Computed values

At the GGA-PBEsol level, Al$_{4}$AsP$_{3}$ (P-43m) (remark: doubtful) shows a static dielectric constant of 10.8. At the r²SCAN level, ScPt2Be (Amm2) shows a computed band gap of 0.00 eV. According to GGA-PBEsol, GaAl$_{2}$P$_{2}$Sb (I-4m2) (remark: doubtful) has a static dielectric constant of 13.0. According to RPBE+D3, a freestanding sheet of Bi$_{2}$Te$_{3}$ (bismuth telluride) (two layers, parallel, Te over Te) has a binding energy of the two layers of 0.159 J/m². According to HSE, Cs$_{2}$Se$_{3}$ (Cmc2$_{1}$) has a computed least direct gap of 1.76 eV. At the r2SCAN disordered spins, mean field level, cubic spinel cobalt ferrite (transition: Curie) shows a mean-field Curie temperature from disordered spins of 318 K. According to r2SCAN+rVV10, YbAuSb (P6$_{3}$mc) has a computed band gap of 0.00 eV. According to PBEsol, from the optical spectrum, Sc5Mo4Ru6 (I4/mmm) (wavelength: 633, thickness: 10) has a plasma energy of the free electrons of 4.85 eV. At the r2SCAN+rVV10 level, ZnIn2Te4 (I-4) shows a formation energy of -0.47 eV per atom. At the GGA-PBEsol level, TiVC$_{2}$ (P4/mmm) (remark: without LO-TO splitting) shows a highest zone-center phonon frequency of 695 cm⁻¹. According to PBEsol+D3(BJ), Ca$_{2}$N (dicalcium nitride) (R-3m) has a density of states within about 0.2 eV of the Fermi level of 0.296 states/eV per atom and a mean Fermi velocity of 4.677 10⁵ m/s. At the r2SCAN+rVV10 level, VCl$_{2}$·2H$_{2}$O (Cmcm) shows a largest atomic moment of 2.23 μB, a magnetisation of 0.00 T and a lead of parallel spins over the best other order of -96 meV per magnetic atom. In experiments on ThNi2 (P6/mmm), the volume is 17.47 Å³/atom (diffraction). At the r²SCAN level, AlB2-type ThNi$_{2}$ (no spin) shows a volume of 18.1 Å³ per atom. According to r2SCAN+rVV10, CsZnPS$_{4}$ (P2$_{1}$) has a density of 3.28 g/cm³, an energy above competing phases of 48 meV/atom and a cohesive energy of 3.45 eV/atom. In the lab, unstrained CsBr (CsCl type, Pm-3m) shows a band gap of 7.3 eV (mostly low-temperature values). At the HSE06@PBE level, CsBr (cesium bromide) (Fm-3m) (on the lattice of CsI) shows a computed band gap of 5.13 eV. According to SevenNet-l3i5 (machine-learned potential), PdPtTe$_{4}$ (C2/m) has a formation energy of -0.39 eV per atom.